triclinic CuNiV4O12 (No. 2) by r²SCAN+U => shear modulus of elasticity 37 GPa, E-modulus 92 GPa
orthorhombic OsB2 by r2SCAN => shear modulus of elasticity 180 GPa, E-modulus 456 GPa, Poisson ratio 0.27, density 12.8 g/cm3, inverse volume compressibility 322 GPa, elastic anisotropy (universal index) 0.86; vs lab value: Young's modulus = 410 GPa, density = 12.83 g/cm³ (orthorhombic, theoretical density from lattice), bulk modulus = 365 GPa
orthorhombic BiSc4Te3 (No. 65) by r²SCAN+rVV10 => shear modulus of elasticity 35.7 GPa, E-modulus 91.3 GPa, Poisson ratio 0.28, density 6.27 g/cm3, inverse volume compressibility 68.4 GPa, elastic anisotropy (universal index) 2.1
rhombohedral LuZrO3F (No. 166) by r2SCAN => shear modulus of elasticity 88.5 GPa, E-modulus 230 GPa
tetragonal MnRu2Ga3 (No. 129) by r2SCAN => shear modulus of elasticity 76 GPa, E-modulus 198 GPa
tetragonal SrScSi (No. 129) by r2SCAN => shear modulus of elasticity 33.0 GPa, E-modulus 79.6 GPa, Poisson ratio 0.21, density 3.27 g/cm3, inverse volume compressibility 45.2 GPa, elastic anisotropy (universal index) 0.22
pyrochlore Ca2Ir2O7 by r2SCAN => shear modulus of elasticity 89 GPa
hexagonal VCr2B6 (No. 191) by r2SCAN => shear modulus of elasticity 221 GPa, E-modulus 512 GPa, Poisson ratio 0.16, density 5.20 g/cm3, inverse volume compressibility 245 GPa, elastic anisotropy (universal index) 0.27
tetragonal CaAgSeF (No. 129) by r2SCAN => shear modulus of elasticity 31.0 GPa, E-modulus 80.5 GPa, Poisson ratio 0.30, density 5.56 g/cm3, inverse volume compressibility 65.9 GPa, elastic anisotropy (universal index) 0.11
rhombohedral MgZrO3 (No. 148) by r2SCAN => shear modulus of elasticity 77 GPa, E-modulus 198 GPa
hexagonal Li3As (No. 194) by r2SCAN => shear modulus of elasticity 32.4 GPa, E-modulus 75.2 GPa, Poisson ratio 0.16, density 2.49 g/cm3, inverse volume compressibility 36.8 GPa, elastic anisotropy (universal index) 0.47; vs lab value: density = 2.42 g/cm³ (hexagonal, calculated from crystal structure)
rhombohedral Be2GaAlSbAsTe2 (No. 160) by r²SCAN+rVV10 => shear modulus of elasticity 40 GPa, E-modulus 98 GPa
rhombohedral Zn7Fe2O10 (No. 160) by r²SCAN+U => shear modulus of elasticity 48 GPa, E-modulus 131 GPa
monoclinic Ba3V4O13 (No. 15) by r2SCAN => shear modulus of elasticity 15.4 GPa, E-modulus 41.6 GPa, Poisson ratio 0.35, density 4.05 g/cm3, inverse volume compressibility 41.3 GPa, elastic anisotropy (universal index) 1.6
CdI2-type MgCl2 by r²SCAN+rVV10 => shear modulus of elasticity 14.0 GPa, E-modulus 35.2 GPa, Poisson ratio 0.25, density 2.39 g/cm3, inverse volume compressibility 19.6 GPa, elastic anisotropy (universal index) 4.1; vs lab value: MgCl2 (rhombohedral, R-3m): density = 2.32 g/cm³
orthorhombic V3Ru4Ga (No. 47) by r2SCAN => shear modulus of elasticity 114 GPa, E-modulus 297 GPa, Poisson ratio 0.30, density 9.73 g/cm3, inverse volume compressibility 251 GPa, elastic anisotropy (universal index) 0.01
C16 Zr2Ni (No. 140) by r2SCAN => shear modulus of elasticity 18 GPa, E-modulus 51 GPa; vs lab value: Zr2Ni (I4/mcm): Young's modulus = 76.82 GPa (polycrystal, film, nanoindentation)
GaAl3N4 (P63mc) by r2SCAN => shear modulus of elasticity 127 GPa, E-modulus 317 GPa
orthorhombic Mg5Rh6As (No. 71) by r2SCAN => shear modulus of elasticity 78.2 GPa, E-modulus 198 GPa, Poisson ratio 0.26, density 7.79 g/cm3, inverse volume compressibility 140 GPa, elastic anisotropy (universal index) 0.04
CoSbAsO6 (P-31c) by r²SCAN+U => shear modulus of elasticity 74.7 GPa, E-modulus 193 GPa, Poisson ratio 0.29, density 6.03 g/cm3, inverse volume compressibility 143 GPa, elastic anisotropy (universal index) 0.65
tetragonal Gd5Pd2Sb (No. 140) by r2SCAN => shear modulus of elasticity 15 GPa, E-modulus 41 GPa
orthorhombic YNi2B6 (No. 71) by r2SCAN => shear modulus of elasticity 124 GPa, E-modulus 315 GPa, Poisson ratio 0.27, density 5.58 g/cm3, inverse volume compressibility 222 GPa, elastic anisotropy (universal index) 0.34
tetragonal Ba2Pt4InGa3 (No. 115) by r2SCAN => shear modulus of elasticity 16.6 GPa, E-modulus 46.8 GPa, Poisson ratio 0.41, density 10.5 g/cm3, inverse volume compressibility 90.8 GPa, elastic anisotropy (universal index) 5.0
rhombohedral WMoF6 (No. 148) by r²SCAN+U => shear modulus of elasticity 16.1 GPa, E-modulus 40.1 GPa, Poisson ratio 0.24, density 5.75 g/cm3, inverse volume compressibility 23.1 GPa, elastic anisotropy (universal index) 7.3
tetragonal La2Cu4AlGe3 (No. 115) by r2SCAN => shear modulus of elasticity 57.8 GPa, E-modulus 145 GPa, Poisson ratio 0.26, density 7.14 g/cm3, inverse volume compressibility 100 GPa, elastic anisotropy (universal index) 0.43
tetragonal Co6AlGe (No. 123) by r2SCAN => shear modulus of elasticity 96 GPa, E-modulus 248 GPa
tetragonal Y4Au3In (No. 123) by r2SCAN => shear modulus of elasticity 32.3 GPa, E-modulus 85.9 GPa, Poisson ratio 0.33, density 9.19 g/cm3, inverse volume compressibility 84.2 GPa, elastic anisotropy (universal index) 0.30
monoclinic Mn2PdO6 (No. 12) by r²SCAN+U+rVV10 => shear modulus of elasticity 50.7 GPa, E-modulus 126 GPa, Poisson ratio 0.24, density 5.34 g/cm3, inverse volume compressibility 47.7 GPa, elastic anisotropy (universal index) 9.8
monoclinic C10H14O3 (No. 4) by r²SCAN+rVV10 => shear modulus of elasticity 5.3 GPa, E-modulus 13.9 GPa, Poisson ratio 0.31, density 1.40 g/cm3, inverse volume compressibility 11.8 GPa, elastic anisotropy (universal index) 2.4
orthorhombic InOCl (No. 59) by r²SCAN+rVV10 => shear modulus of elasticity 24.4 GPa, E-modulus 60.3 GPa, Poisson ratio 0.23, density 4.75 g/cm3, inverse volume compressibility 25.4 GPa, elastic anisotropy (universal index) 3.6; vs lab value: density = 4.64 g/cm³
hexagonal Zr6RhBi2 (No. 189) by r2SCAN => shear modulus of elasticity 61.1 GPa, E-modulus 156 GPa, Poisson ratio 0.27, density 8.73 g/cm3, inverse volume compressibility 115 GPa, elastic anisotropy (universal index) 0.11
tetragonal CaCoAgGe (No. 129) by r2SCAN => shear modulus of elasticity 21.0 GPa, E-modulus 56.3 GPa, Poisson ratio 0.34, density 5.97 g/cm3, inverse volume compressibility 57.4 GPa, elastic anisotropy (universal index) 5.4